DFT results

Task: estimate the r²SCAN+rVV10, quasi-harmonic to first order, at constant pressure, with the electrons' part, if any result for orthorhombic K3BaSbTe in Pmmn.
Answer: C_P (r²SCAN, T = 300 K) 154.2 J/(mol K)

Task: estimate the DFT-PBEsol result for hexagonal SrAuSb in P63/mmc.
Answer: entropy at 298.15 K 143.19 J/(mol K)

Task: estimate the PET-OMAD, harmonic (on a structure that the potential relaxed and DFT didn't) result for hexagonal K2Ba2SbAs in P-6m2 (element: Ba).
Answer: ω_upper/ω_lower of the lowest phonon gap (MLIP, 1 if none) 1, MLIP zero-point energy E_ZPE 16.3 meV/atom, vibrational entropy at 298 K from a machine-learning potential 292.8 J/(mol K), constant-volume heat capacity C_V at 298 K (MLIP, harmonic approximation) 147.0 J/(mol K), Ba phonon band center (MLIP) 82 cm⁻¹ and √⟨u²⟩ per Cartesian direction for Ba at T = 298 K (machine-learned force field) 0.134 Å

Task: estimate the DFT-PBEsol result for layered LiCoO2 in R-3m (at 10 GPa).
Answer: lowest zone-centre optic mode frequency (negative when imaginary) 306.0 cm⁻¹, mean coefficient of linear thermal expansion at T = 300 K 8.118 ppm/°C, mode-averaged Grüneisen parameter at T = 300 K 1.267, heat capacity at 300 K under constant pressure 69.16 J/(mol K) and entropy at 298.15 K 47.40 J/(mol K)
Experiment gives LiCoO2 (R-3m) at ambient pressure a linear thermal expansion coefficient of 13 10⁻⁶/K (polycrystal, 95% dense, 323 to 673 K, dilatometry), a heat capacity of 71.56 J/(mol K) (298.15 K, adiabatic calorimetry) and a standard entropy of 52.44 J/(mol K) (298.15 K, adiabatic calorimetry).

Task: estimate the PBEsol, quasi-harmonic to first order, at constant pressure, with the electrons' part, if any result for ZrTiN2 in R-3m.
Answer: C_p at 300 K (PBEsol) 78.8 J/(mol K)

Task: estimate the a learned potential, quasi-harmonic to first order, at constant pressure, on a structure that the potential relaxed and DFT didn't result for Mn16O31 in Fmm2.
Answer: constant-pressure heat capacity at 300 K from a machine-learning potential 832 J/(mol K)

Q: What does PBEsol, harmonic give for triclinic CuCoMn2O6 in P1?
A: The ratio of upper to lower edge frequency of the lowest phonon band gap (PBEsol, 1 if no gap) is 1, the PBEsol zero-point energy is 67.4 meV/atom, the vibrational entropy at 298 K (PBEsol) is 175 J/(mol K) and the constant-volume heat capacity at 298 K (PBEsol, harmonic approximation) is 191 J/(mol K).

Q: What does PET-OMAD, quasi-harmonic to first order, at constant pressure (on a structure that the potential relaxed and DFT didn't) give for CaPb3Te4 in Pm-3m?
A: The constant-pressure heat capacity at 300 K from a machine-learning potential is 202.4 J/(mol K).

Task: estimate the PBEsol with the coupling to phonons result for hexagonal LaMg2 in P63/mmc.
Answer: linear specific heat coefficient 18.88 mJ/(mol K²)
Experimentally, LaMg2 (Fd-3m) has a Sommerfeld coefficient of 12.69 mJ/(mol K²).

Q: What does PBEsol+DMFT at 600 K with a fixed double counting give for VNi2Be in Fm-3m (double counting: fixed, kelvin: 600)?
A: The magnetic-ion character at the poorer band edge in DMFT, set to 0 if gapless or if a wide band determines the gap is 0.0 % and the electronic heat capacity coefficient by DMFT is 16.4 mJ/(mol K²).

Task: estimate the DFT-PBEsol result for monoclinic NbAsP in Cm.
Answer: mean coefficient of linear thermal expansion at T = 300 K 6.111 ppm/°C, mode-averaged Grüneisen parameter at T = 300 K 1.247, heat capacity at 300 K under constant pressure 67.17 J/(mol K) and entropy at 298.15 K 74.04 J/(mol K)

Task: estimate the a learned potential, harmonic, on a structure that the potential relaxed and DFT didn't result for tetragonal NaPd2In in I4/mmm.
Answer: ω_upper/ω_lower of the lowest phonon gap (MLIP, 1 if none) 1.53, MLIP zero-point energy E_ZPE 27.1 meV/atom and vibrational entropy at 298 K from a machine-learning potential 149.2 J/(mol K)